First-principles data

compound; space group; case; functional; remark; result; experimental value
hexagonal close-packed Zn; -; +3.6% uniaxial strain along [11-20]; PBEsol; doubtful: the k-mesh, or the interpolation on it, may be too coarse; mean atomic volume 14.2 A^3/atom; unstrained Zn (P63/mmc): volume 15.21 Å³/atom (diffraction)
Ba-Pd-Cd compound BaPd₂Cd₄; P4₂/mnm, No. 136; -; PBEsol, quasi-harmonic to first order; -; "direction-averaged linear CTE at room temperature from PBEsol 15.9 ppm/°C; linear thermal expansivity α averaged from 300 K to 1000 K using the PBEsol functional 16.3 ppm/°C; mode-averaged Grüneisen parameter at room temperature calculated with the PBEsol functional 1.83; (∂P/∂T)_V at room temperature from PBEsol 3.40 MPa/K"; -
rock-salt CaSe; Fm-3m, No. 225; -; PBEsol; -; mean atomic volume 25.2 A^3/atom; -
terbium silver telluride (TbAgTe₂); P2₁2₁2₁, No. 19; -; r²SCAN; -; formation energy from the elements -1.09 eV/atom; -